Holmium (Ho) has an ionization potential of 581 kJ/mol.

The ionization potential of the barium (Ba) atom is 503 kJ/mol.

The ionization potential of the potassium (K) atom is 419 kJ/mol.

In the gas phase, thallium (Tl) has an ionization potential of 589 kJ/mol as a free atom.